Simulation summary

formula; space group; case; method; calculated band gap E_g [eV]; experiment
monoclinic BaYAgS₃; C2/m; -; HSE06; 1.87; -
rocksalt barium selenide; -; -; HSE06@PBE; 2.72; band gap = 3.7 eV
ThMg2Ge2; P-3m1; -; HSE06; 0.12; -
Be2HBO3F2; P1; -; HSE06; 8.99; -
cubic Sr₂SnSiO₆; Fm3̄m; -; r2SCANh; 3.72; -
ZrS₂ (zirconium(IV) sulfide); -; freestanding sheet; HSEsol; 1.84; -
orthorhombic Li₂ZrSe₂S; Immm; -; HSE06; 1.28; -
cubic YAl₂ (yttrium dialuminide); Fd3̄m; -; PBEsol+SOC; 0.00; band gap = 0 eV (a metal, no gap)
cubic Li₃ScBi₂; Pn3̄m; -; HSE06; 1.05; -
trigonal Li₂NiCl₆; P3̄1m; -; r2SCAN+rVV10; 0.50; -
orthorhombic Mg₃Mn₄O₇; Immm; -; PBEsol; 0.00; -
spinel-like lithium cobaltate; -; -; HSE06; 4.36; -
wurtzite silver(I) bromide; -; -; PBE; 1.13; AgBr (NaCl structure, Fm-3m): band gap = 2.68 eV (indirect, at low temperature)
Li3Ga2; R-3m; -; RPBE+SOC; 0.00; -
rhombohedral CaLu₂O₄; R3̄m; -; HSE06; 5.64; -
monoclinic KNaH₂O₂; Pm; on the lattice of RbNaH2O2; HSE06@PBE; 4.37; -